Compound  Symmetry  Theory  Magnetic moment [μB per atom]  measured
BaUTe4  C2/m  r²SCAN+rVV10  0.38  -
YZnGe  P6₃/mmc  DFT (r2SCAN)  0.00  -
LiTl5Ag4S10  C2/m  r²SCAN+rVV10  0.00  -
MnPd5P  P4/mmm  PBEsol+SOC  0.63  saturation moment per atom 0.5714 μB (anti-CeCoIn5-type tetragonal, powder, 2 K, isothermal magnetization)
Ni₂FeTaO₆  R3  r²SCAN+U  0.00  -
Pt₆Cu₅As  Immm  DFT (r2SCAN)  0.00  -
bcc iron  -  DFT (r2SCAN)  2.65  saturation moment per atom 2.18 μB (mean moment per iron atom)
AgNO₃ (silver nitrate)  R3m  hybrid DFT (HSE06)  0.00  -